- CaMnO2 [P4_2/mmc, #131], double counting: following, kelvin: 600: PBEsol+DMFT at 600 K, paramagnetic theoretical energy gap of the paramagnetic state from dynamical mean-field theory 4.2 eV, largest screened local moment along one axis from paramagnetic DMFT 4.9 μB, largest equal-time local moment ⟨m_z²⟩^(1/2) from dynamical mean-field theory (DMFT) 4.87 μB
- K2Ta2WO9 [P3m1]: at 0 K, r2SCAN max. clamped EO coefficient r_ij 63.86 pm/V, clamped n³r along the optimal direction 713.1 pm/V, maximum ratio of clamped n³r to the dielectric constant in the field direction 12.63 pm/V
- Ti2Rh [I4/mmm, #139]: r2SCAN+rVV10 calculated density 7.29 g/cm^3, signed distance to the hull of all other phases (positive above) -48 meV per atom, E_coh per atom 5.86 eV per atom, DOS at E_F 0.40 per eV per atom; vs expt.: Ti2Rh (phase not stated): density = 6.76 g/cm³
- B2 MgAg [Pm-3m, #221], at 10 GPa: DFT (LDA) (remark: without LO-TO splitting) maximum zone-center phonon frequency (no LO-TO splitting) 259 cm^-1
- Na4CuAuAs2 [Pmma, #51]: r2SCAN+rVV10 m*_DOS,e 0.33 m_0, lightest principal electron mass 0.07 m_0, m*_e along the heaviest axis 0.94 m_0, energy of the next band above the CBM at the same k-point, relative to the CBM 0.24 eV, m*_DOS,h 0.74 m_0, hole effective mass in the lightest direction 0.05 m_0
- PdAuSiSb [P3m1, #156]: DFT-PBE E_form -0.12 eV per atom
- YTc2Si2B [P4/mmm]: DFT-r2SCAN E_form -0.68 eV per atom
- WSeTe, neutral Se-on-Te antisite in a sheet, 36-atom cell: DFT-HSE06 theoretical max. energy gap near E_F 1.966 eV, theoretical energy gap between occupied and unoccupied states 1.966 eV
- anti-CdI2-type Ta2C, -1.2% biaxial strain in the (0001) plane: DFT-PBEsol strain perpendicular to the (0001) plane 0.707 %
- LaRh2Ge2 [I4/mmm, #139]: DFT-r2SCAN calculated density 8.711 g/cm^3, mean NN distance 2.624 Å, a-axis lattice constant 4.192 Å, lattice constant c 10.63 Å, mean bond length between the La site and its 16 nearest neighbours 3.323 Å; vs expt.: a = 4.184, c = 10.541 Å (CeAl2Ga2 type)
- YOBr [P4/nmm, #129]: optB86b-vdW E_form -3.09 eV per atom
- MgAgP [Fddd, #70]: r2SCAN+rVV10 calculated density 4.41 g/cm^3, E_coh per atom 3.22 eV per atom
- Heusler Ni2TiGa [Fm-3m], double counting: fixed, kelvin: 600: PBEsol+DMFT at 600 K with a fixed double counting, paramagnetic DMFT bandgap E_g in the PM phase 0.0 eV, DMFT quasiparticle mass enhancement m*/m_b 1.3, Sommerfeld parameter γ per f.u. in dynamical mean-field theory (DMFT) 10.3 mJ/(mol K²), largest screened local moment along one axis from paramagnetic DMFT 0.1 μB, largest equal-time local moment ⟨m_z²⟩^(1/2) from dynamical mean-field theory (DMFT) 1.60 μB
- LiOH·2H2O [Fdd2]: r2SCAN+rVV10 calculated density 1.49 g/cm^3, signed distance to the hull of all other phases (positive above) 27 meV per atom, E_coh per atom 3.68 eV per atom
- BeBON [P3m1, #156]: DFT-PBE magnetic moment per atom 0.00 Bohr magnetons per atom
- cubic Na2S: PET-OMAD-S (machine-learned potential) volume per atom 23.0 Å^3/atom; vs expt.: volume = 23.39 Å³/atom (diffraction)